r2SCAN meta-GGA predicts that Ho4 In1 Rh1 (space group F4̄3m, No. 216) has an elastic stiffness C11 of 115 GPa, an elastic stiffness C12 of 45.1 GPa and an elastic stiffness C44 of 34.8 GPa.
r2SCAN+rVV10 gives the (2 0 1) surface plane of In1 Zr3 (space group P4/mmm, No. 123) a surface energy of 1.88 J m⁻².
r2SCAN meta-GGA predicts that Ca5 In6 Sc1 (space group Immm, No. 71) has an incompressibility of 42 GPa.
r2SCAN+rVV10 with HSE06 band edges predicts that Ru(0001) on CaWO4(001) (scheelite structure) has an electron barrier height of 1.41 eV.
DFT (PBEsol) predicts that Mn7AsP3 (space group P-6m2) has a formation energy from the elements of -0.43 eV/atom.
r2SCAN and r2SCAN+rVV10 gives Ba1 Bi2 O1 Sr3 (space group I4mm, No. 107) a n_o of 2.914 and a n_c of 2.783.
r2SCAN meta-GGA gives Ca3 Li1 O4 Tl1 (space group Cm, No. 8) a softest optical mode frequency at q = 0 (negative if unstable) of 36.94 1/cm, a ⟨ε_∞⟩ of 4.161 and a n_∞ (orientational average) of 2.040.
MACE-MPA-0 (machine-learned potential) gives ordered ZnS₀.₈Te₀.₂ (space group P3m1, No. 156) a softest optical mode frequency at q = 0 (negative if unstable) of 21.29 1/cm.
r2SCAN+U gives La1 O6 V3 (space group P2₁/c, No. 14) a maximum magnetic moment on an individual atom of 1.52 μB and a ferromagnetic stabilization energy relative to the lowest competing magnetic order of -10 meV per magnetic atom.
MACE-MPA-0 (machine-learned potential) predicts that Ce1 Ge3 Ni1 (space group Fmm2, No. 42) has an average volume per atom of 18.5 Å^3/atom.
r2SCAN+rVV10 gives In1 Pd1 (space group P6₃/mmc, No. 194) a modulus of elasticity in shear of 16 GPa and an elastic modulus (E) of 47 GPa.
r2SCAN meta-GGA predicts that Mg1 Mn1 S4 V1 (space group Imm2, No. 44) (at 600 K) has an ω at 50% κ_ph accumulation (100 nm grains) of 60 1/cm and an ω at 90% κ_ph accumulation (100 nm grains) of 153 1/cm.
HSE06 hybrid DFT predicts that Ge1 Pd1 Pt1 Si1 (space group Pmn2₁, No. 31) has a formation energy from the elements of -0.67 eV/atom.
r2SCAN+rVV10 predicts that manganese thiophosphate (space group C2/m, No. 12) has a largest magnetic moment from the spin density integrated over an atomic sphere of 4.33 μB. In the lab, MnPS3 (C2/m) shows an ordered moment of 4.43 μB (monoclinic layered, antiferromagnetic, for Mn, neutron powder diffraction).
DFT-LDA gives ordered Ba₀.₅Sr₀.₅In (space group P4/mmm, No. 123) an average volume per atom of 33.2 Å^3/atom.
r2SCAN+rVV10 predicts that cadmium(II) sulfide (space group R3m, No. 160) has a formation energy from the elements of -0.79 eV/atom. As measured, CdS (P63mc) has a formation enthalpy of -149 kJ/mol (298 K).